| Formula | Symmetry | experiment | Functional | V(300 K) from r2SCAN with phonon contributions [Å³/atom] |
|---|---|---|---|---|
| dolomite-type BaSn(BO₃)₂ | - | - | r2SCAN, at 300 K with vibrations | 13.01 |
| anti-Ruddlesden–Popper Ca₄As₂O | I4/mmm, No. 139 | - | r2SCAN, at 300 K with vibrations | 22.98 |
| ScTi2B6 | P6/mmm | - | r2SCAN, at 300 K with vibrations | 9.09 |
| cubic Ru₂TiSi | Fm3̄m, No. 225 | - | r2SCAN, at 300 K with vibrations | 13.33 |
| Li5NdB16O28 | P1 | - | r2SCAN, at 300 K with vibrations | 9.79 |
| BaCu2Se2 | I4/mmm | volume 21.52 Å³/atom (diffraction) | r2SCAN, at 300 K with vibrations | 22.05 |